First-principles data

Pr₄NS₃Cl₃ (P6₃mc), 300 K; DFT (r2SCAN); lattice thermal conductivity (a): 0.50 W/(m K); lattice thermal conductivity (b): 0.50 W/(m K); lattice thermal conductivity (c): 0.90 W/(m K)
KBaPSe₄ (Pnma); r2SCAN and r2SCAN+rVV10; electronic permittivity: 4.54; ionic permittivity: 4.87; refractive index: 2.13; birefringence: 0.149; reflectance below the gap: 0.131; electronic polarisability: 28.0 Å³ per formula unit
Ag₂InGaO₄ (P-3m1), 600 K; DFT (r2SCAN); lattice thermal conductivity: 6.0 W/(m K); isotopically pure lattice thermal conductivity: 6.0 W/(m K); lattice thermal conductivity in 100 nm grains: 4.6 W/(m K); lattice thermal diffusivity: 2.1 mm²/s; isochoric heat capacity: 2.93 MJ/(m³ K); heat capacity weighted anharmonic linewidth percent of frequency: 5.8
MoPt₂Si₃ (Pmc2₁); DFT (r2SCAN); volume: 14.7 Å³/atom; vs experimental value: volume = 14.57 Å³/atom (293 K, diffraction)
La4Rh4O11 (Pm); DFT (r2SCAN); shear modulus: 61.2 GPa; Young's modulus: 164 GPa; Poisson ratio: 0.34; density: 7.70 g/cm³; hydrostatic bulk modulus: 170 GPa; universal anisotropy index: 1.1
SbAsP₂ (Cm); r2SCAN+D3(BJ); density of states within about 0.4 eV of the Fermi level: 0.136 states/eV per atom; highest zone-centre vibration of the computed cell: 394.4 cm⁻¹; energy of mixing from AsP and SbP in the P-3m1 structure: 9.321 meV/atom
Fe3InSn5 (P6/mmm); DFT (r2SCAN); absorption of a small sphere in water (400 to 700 nm): 12 μm²/μm³; absorption of a small sphere in water (700 to 1350 nm): 3.9 μm²/μm³
Mg₂TeS (I-42d); r2SCAN+rVV10 and r2SCAN (remark: signs depend on the cell's orientation); piezoelectric stress coefficient (e14): -0.25 C/m²; piezoelectric stress coefficient (e36): -0.22 C/m²
Zr₂AgAuZn₂ (P-6m2); DFT (r2SCAN); lowest optical phonon at the zone centre (negative if imaginary): 82.95 cm⁻¹
LaPt₃Ge₂ (P6₃/mmc); DFT (r2SCAN); unscreened plasma energy of free electrons: 5.16 eV; least unscreened plasma energy over polarisations: 3.07 eV; lowest plasmon: 13.64 eV; plasmonic quality −ε1/ε2 at 633 nm: 0.14; sunlight absorbed by an opaque piece: 41 %; daylight through a 10 nm film: 35 %
TlCu₃O₂ (P2); PBEsol+D3 (remark: doubtful: the gap is so narrow that the bands may be crossed or inverted); calculated smallest direct gap: 0.138 eV
NiPdGaAl (F-43m); DFT (r2SCAN); electrons per atom (filled shells, Ga 4p): 2.4; band centre from the Fermi level (filled shells, Ga 4p): -4.47 eV; electrons per atom (filled shells, Al 3p): 2.2; band centre from the Fermi level (filled shells, Al 3p): -4.59 eV
SnS/MoSeS bilayer; r2SCAN+rVV10 with HSE06 band edges; electron barrier from the lower sheet into the upper: 1.203 eV
Rb₄LiPu₃O₁₂ (Fmm2); DFT (r2SCAN); formation energy: -2.47 eV/atom
Li₄Cu₃AcF₁₂ (Im-3); r2SCAN+U; permittivity at 633 nm (ε1): 2.6; permittivity at 633 nm (ε2): 0.00
La₂CuOsSi₆ (Amm2); DFT (LDA); density of states within about 0.4 eV of the Fermi level: 0.341 states/eV per atom
La3NbO7 (Pnma), holes; r2SCAN + SOC; Seebeck coefficient at 900 K (doping 1e+18 per cm³): 765 μV/K; Seebeck coefficient at 900 K (doping 1e+19 per cm³): 566 μV/K; Seebeck coefficient at 900 K (doping 1e+20 per cm³): 368 μV/K; Seebeck coefficient at 900 K (doping 1e+21 per cm³): 172 μV/K
ZnSnAsP (I2₁2₁2₁), aluminum at the zinc position; hybrid DFT (HSE06); transition level above valence band (+1/0): 1.14 eV; transition level below conduction band (+1/0): 0.00 eV
YPtGa₃ (I4mm); DFT (r2SCAN); permittivity at 633 nm (ε1): -4.9; permittivity at 633 nm (ε2): 24
MgO (Fm-3m), chlorine at the oxygen position, in the growth regime where the defect forms most readily; r2SCAN with HSE06 band edges (remark: further charges may be stable); formation energy with Fermi level in mid gap: 1.78 eV
Sc4AsTe4 (C2/m); MS1; density of states within about 0.2 eV of the Fermi level: 0.315 states/eV per atom
Y₂CBi (P6₃/mmc); DFT (r2SCAN); mean Bader basin volume (Y): 15.8 Å³; mean Bader basin volume (C): 21.2 Å³; mean Bader basin volume (Bi): 38.3 Å³
Ag₆AsPS₈ (Pm), -1.6% uniaxial strain parallel to [100]; DFT (r2SCAN); energy relative to the unstrained cell: 0.386 meV/atom; uniaxial stress, positive in tension: -0.285 GPa
La6AmO12 (R-3); DFT (r2SCAN); sizes of spin moments (with spin-orbit coupling, Am): 3.07 μB
SrGaTaO₅ (C2/c), iron at the tantalum position; hybrid DFT (HSE06); transition level above valence band (-2/-3): 4.63 eV; transition level below conduction band (-2/-3): 0.59 eV
Ra₃SrCa₂Mo₂O₁₂ (P-4m2); DFT (r2SCAN); electron density of states mass: 2.0 m_e; effective density of conduction states at 300 K: 7.1e+19 per cm³; distance to the next conduction band: 0.01 eV; hole mass: 2.8 m_e; hole density of states mass: 9.7 m_e; effective density of valence states at 300 K: 7.6e+20 per cm³
EuC₂ (I4/mmm); DFT (r2SCAN); bulk modulus: 58 GPa
MgB₂F₈ (C2/m); DD-RSH-CAM; calculated band gap: 16.12 eV
CaMgPtSn (Cmc2₁); DFT (r2SCAN) (remark: metallic, and in good metals electrons carry most of the heat); bulk over shear modulus: 1.97; longitudinal sound speed: 4.05 km/s; transverse sound speed: 2.23 km/s; mean sound speed: 2.49 km/s; Debye temperature: 263 K; minimum lattice thermal conductivity: 0.60 W/(m K)
La₃Ir (Pnma); DFT (r2SCAN); nearest neighbours (La–Ir): 2.81 Å
Sc₆AsO₁₂ (R-3); hybrid DFT (HSE06); calculated gap of one spin: 5.75 eV
Ca₆AgIn₂ (P4₂/mnm); DFT (r2SCAN); unscreened plasma energy of free electrons: 1.75 eV; least unscreened plasma energy over polarisations: 1.38 eV; lowest plasmon: 10.27 eV; plasmonic quality −ε1/ε2 at 633 nm: 0.92; sunlight absorbed by an opaque piece: 34 %; daylight through a 10 nm film: 39 %